Compound & Space group & Case & Method & Remark & Result & lab value \\
\hline
Zr$_{2}$Na$_{4}$Ge$_{3}$O$_{12}$ & R$\bar{3}$c & - & r2SCAN meta-GGA & - & compression modulus 94 GPa & - \\
LiCsF$_{2}$ & C2/c & hole carriers & r2SCAN + SOC & The holes are so heavy that they may hop rather than move in bands, which the calculation assumes & thermopower S with 1e+18 carriers/cm³ at 300 K 814 μV/K; thermopower S with 1e+19 carriers/cm³ at 300 K 615 μV/K; thermopower S with 1e+20 carriers/cm³ at 300 K 418 μV/K; thermopower S with 1e+21 carriers/cm³ at 300 K 223 μV/K & - \\
Ir$_{2}$CoMn & I$\bar{4}$m2 & - & r2SCAN meta-GGA & - & DOS at the Fermi level 0.98 per eV per atom & - \\
AgF & P63/mmc & +2.4% biaxial strain in the (0001) plane, other dimensions held & HSE06 hybrid DFT & doubtful: it relaxed to a cell whose proportions differ from the given one's by over 8% & calculated electronic band gap 1.69 eV & unstrained AgF (Fm-3m): band gap 2.8 eV \\
Sr2CaSn9 & P4/mmm & - & r2SCAN meta-GGA & - & Drude plasma energy ħΩ_p 4.52 eV; Fermi velocity v$_{F}$ (rms) 9.26 ×10⁵ m/s; ρλ 24.0 ×10⁻¹⁶ Ω m²; min. plasma freq. 4.50 eV; maximum plasma frequency 4.53 eV; product of bulk resistivity and mean free path (ρ$_{0λ}$) along the optimal axis 23.9 ×10⁻¹⁶ Ω m² & - \\
SiBr & P-3m1 & - & r2SCAN meta-GGA & - & net magnetic moment μ 0.00 μB/atom & - \\
Fe$_{2}$MnI$_{8}$ & C2/m & - & r2SCAN+U+rVV10 & - & electric field gradient V$_{zz}$ at Mn 1.07 ×10²¹ V/m²; quadrupole asymmetry parameter for manganese 0.22; absolute value of the nuclear quadrupole coupling constant of manganese 8.50 MHz; highest nuclear quadrupole resonance frequency of manganese 2.53 MHz; electric field gradient V$_{zz}$ at Fe -3.25 ×10²¹ V/m²; quadrupole asymmetry parameter for iron 0.61 & - \\
Ir$_{2}$RhV & Amm2 & - & r2SCAN meta-GGA & - & DOS at the Fermi level 0.41 per eV per atom & - \\
Sn$_{4}$CuPd$_{3}$Sr$_{2}$ & P$\bar{4}$m2 & - & r2SCAN meta-GGA & - & L* (CIELAB colour) 83; color coordinate a* 0.00; b* 17; C* (CIELAB color) 17 & - \\
pyrochlore Nb$_{2}$Sn$_{2}$O$_{7}$ & - & - & HSE06 hybrid DFT & - & calculated electronic band gap 1.57 eV & band gap 2.3 eV (powder, diffuse reflectance absorption edge) \\
ZrH$_{2}$Se & R3m & - & r2SCAN meta-GGA & - & calculated electronic band gap 0.61 eV & - \\
In$_{3}$AgMg$_{2}$ & Pmm2 & - & r2SCAN meta-GGA & - & NN Ag–In separation 2.81 Å; NN Mg–Ag separation 2.99 Å; nearest-neighbour In–In distance 3.03 Å; nearest-neighbour Mg–Mg distance 3.11 Å & - \\
BaAu6Sb2 & P4/mmm & - & r2SCAN meta-GGA & - & calculated electronic band gap E$_{g}$ with SOC included 0.00 eV & - \\
Bi6RuO12 & P-1 & - & r2SCAN meta-GGA & may be too low, without LO-TO splitting & largest phonon frequency in the Brillouin zone 665 cm⁻¹ & - \\
IrY$_{6}$Br$_{10}$ & P$\bar{1}$ & - & r2SCAN+rVV10 & - & energy above the hull (EAH) 0.0 meV atom⁻¹; crystal binding energy relative to isolated atoms 4.72 eV/atom; density 4.82 g/cc; formation energy with SOC -1.864 eV/atom & - \\
La2RhPt3Ge4 & P-4m2 & - & r2SCAN meta-GGA & - & Drude plasma energy ħΩ_p 3.97 eV; Fermi velocity v$_{F}$ (rms) 4.79 ×10⁵ m/s; ρλ 15.6 ×10⁻¹⁶ Ω m²; min. plasma freq. 1.77 eV; maximum plasma frequency 4.70 eV; product of bulk resistivity and mean free path (ρ$_{0λ}$) along the optimal axis 11.2 ×10⁻¹⁶ Ω m² & - \\